First-principles data

compound; space group; case; method; remark; result; experiment
hexagonal Mg₅In; P6̄2m, no. 189; -; r²SCAN; -; "E above hull 17 meV atom⁻¹; cohesive energy per atom 1.88 eV atom⁻¹; N(EF) 0.46 per eV per atom; bare Sommerfeld coefficient 6.54 mJ/(mol K²); crystallographic density Dx 2.91 g/cm3"; -
monoclinic Ti₂SbS₆; C2/m, no. 12; -; r²SCAN+rVV10; -; "E above hull 46 meV atom⁻¹; cohesive energy per atom 4.51 eV atom⁻¹; N(EF) 0.23 per eV per atom; bare Sommerfeld coefficient 4.86 mJ/(mol K²); crystallographic density Dx 3.57 g/cm3; formation energy with SOC -1.055 eV atom⁻¹"; -
orthorhombic TiRhPdCu; Pmmm, no. 47; -; r²SCAN; -; "lowest optical phonon frequency at Γ (imaginary shown as negative) 139.0 1/cm; average linear thermal expansion coefficient at 300 K 10.15 ppm/K; thermodynamic Grüneisen parameter γth at 300 K 2.174; CP(T = 300 K) 96.32 J/(mol K); S_298.15 126.12 J/(mol K)"; -
monoclinic ZrTeSe₂; P2₁/m, no. 11; -; r²SCAN+rVV10; -; "E above hull 46 meV atom⁻¹; cohesive energy per atom 4.60 eV atom⁻¹; N(EF) 0.05 per eV per atom; bare Sommerfeld coefficient 0.44 mJ/(mol K²); crystallographic density Dx 6.08 g/cm3; formation energy with SOC -1.130 eV atom⁻¹"; -
tetragonal VRh₄Zn₂In; P4/mmm, no. 123; -; r²SCAN; -; "E above hull 17 meV atom⁻¹; cohesive energy per atom 4.48 eV atom⁻¹; N(EF) 0.32 per eV per atom; bare Sommerfeld coefficient 6.00 mJ/(mol K²); crystallographic density Dx 10.41 g/cm3"; -
NaYPd6O8; Pm-3; -; r²SCAN; -; "E above hull 0.0 meV atom⁻¹; cohesive energy per atom 4.55 eV atom⁻¹; N(EF) 0.14 per eV per atom; bare Sommerfeld coefficient 5.4 mJ/(mol K²); crystallographic density Dx 7.66 g/cm3"; -
monoclinic CuCl₃; C2/m, no. 12; uniaxial strain ∥ [001]: -3.6%, transverse dimensions constant; PBEsol+DMFT; -; Sommerfeld constant 13.404 mJ/(mol K²); -
triclinic Rb₄CuSi₂O₇; P1̄, no. 2; -; r²SCAN; -; "entropy of lattice vibrations at 50 K 56 J/(mol K); entropy of lattice vibrations at 100 K 143 J/(mol K); entropy of lattice vibrations at 200 K 279 J/(mol K); entropy of lattice vibrations at 298 K 378 J/(mol K); entropy of lattice vibrations at 600 K 585 J/(mol K); entropy of lattice vibrations at 1000 K 753 J/(mol K)"; -
Ca3(BO3)2; R-3c; -; PBEsol, quasi-harmonic to first order, at constant pressure, with the electrons' part, if any; -; molar heat capacity Cp at 300 K using the PBEsol functional 194 J/(mol K); heat capacity = 185 J/(mol K) (300 K)
tetragonal GaCrWO₆; P4₂nm, no. 102; -; r²SCAN+U; -; "entropy of lattice vibrations at 50 K 6.3 J/(mol K); entropy of lattice vibrations at 100 K 28.8 J/(mol K); entropy of lattice vibrations at 200 K 89.1 J/(mol K); entropy of lattice vibrations at 298 K 145.8 J/(mol K); entropy of lattice vibrations at 600 K 276.3 J/(mol K); entropy of lattice vibrations at 1000 K 384.3 J/(mol K)"; -
monoclinic TaFe₂S₄; Cm, no. 8; in the VFe₂S₄ lattice; PBEsol+DMFT; doubtful: the result may owe much to the strain of another method's geometry; Sommerfeld constant 16.646 mJ/(mol K²); -
monoclinic VSCl; C2/m, no. 12; under uniaxial strain of -2.4% in the [010] direction; PBEsol+DMFT; -; Sommerfeld constant 11.043 mJ/(mol K²); -
hexagonal Y₂Ni₃Cu; P6₃/mmc, no. 194; -; r²SCAN; -; "E above hull 25 meV atom⁻¹; cohesive energy per atom 4.67 eV atom⁻¹; N(EF) 0.47 per eV per atom; bare Sommerfeld coefficient 6.72 mJ/(mol K²); crystallographic density Dx 7.46 g/cm3"; -
PdCuS2; Pmna; -; PBEsol+DMFT; -; Sommerfeld constant 2.588 mJ/(mol K²); -
trigonal BiI₃; P3̄1m, no. 162; -; r²SCAN+rVV10; -; "entropy of lattice vibrations at 50 K 60.4 J/(mol K); entropy of lattice vibrations at 100 K 116.0 J/(mol K); entropy of lattice vibrations at 200 K 181.6 J/(mol K); entropy of lattice vibrations at 298 K 220.4 J/(mol K); entropy of lattice vibrations at 600 K 289.6 J/(mol K); entropy of lattice vibrations at 1000 K 340.8 J/(mol K)"; BiI3 (R-3): standard entropy = 224.7 J/(mol K) (298.15 K, quoted from Cubicciotti)
tetragonal LaFeSi; P4/nmm, no. 129; -; PBEsol+DMFT; -; Sommerfeld constant 8.895 mJ/(mol K²); -
Ba4Pt9In13; P-6m2; -; r²SCAN; -; "E above hull 0.0 meV atom⁻¹; cohesive energy per atom 4.24 eV atom⁻¹; N(EF) 0.43 per eV per atom; bare Sommerfeld coefficient 26.5 mJ/(mol K²); crystallographic density Dx 10.33 g/cm3; formation energy with SOC -0.742 eV atom⁻¹"; -
tetragonal Ba₂PdPt₃As₄; P4̄m2, no. 115; -; r²SCAN; -; "E above hull 49 meV atom⁻¹; cohesive energy per atom 4.53 eV atom⁻¹; N(EF) 0.57 per eV per atom; bare Sommerfeld coefficient 13.5 mJ/(mol K²); crystallographic density Dx 9.99 g/cm3; formation energy with SOC -0.851 eV atom⁻¹"; -
orthorhombic GeSb₂Te₄; Pbam, no. 55; -; r²SCAN+rVV10; -; "isochoric heat capacity CV at T = 50 K 99.4 J/(mol K); isochoric heat capacity CV at T = 100 K 146.3 J/(mol K); isochoric heat capacity CV at T = 200 K 166.6 J/(mol K); isochoric heat capacity CV at T = 298 K 170.8 J/(mol K); isochoric heat capacity CV at T = 600 K 173.6 J/(mol K); isochoric heat capacity CV at T = 1000 K 174.3 J/(mol K)"; -
orthorhombic Ba₃Al₂N₄; Pnna, no. 52; -; r²SCAN; -; "entropy of lattice vibrations at 50 K 29.7 J/(mol K); entropy of lattice vibrations at 100 K 78.3 J/(mol K); entropy of lattice vibrations at 200 K 160.2 J/(mol K); entropy of lattice vibrations at 298 K 225.9 J/(mol K); entropy of lattice vibrations at 600 K 363.6 J/(mol K); entropy of lattice vibrations at 1000 K 473.4 J/(mol K)"; -
rhombohedral ZnMnSn₂O₆; R3, no. 146; -; r²SCAN+U; -; "entropy of lattice vibrations at 50 K 12 J/(mol K); entropy of lattice vibrations at 100 K 48 J/(mol K); entropy of lattice vibrations at 200 K 129 J/(mol K); entropy of lattice vibrations at 298 K 199 J/(mol K); entropy of lattice vibrations at 600 K 351 J/(mol K); entropy of lattice vibrations at 1000 K 473 J/(mol K)"; -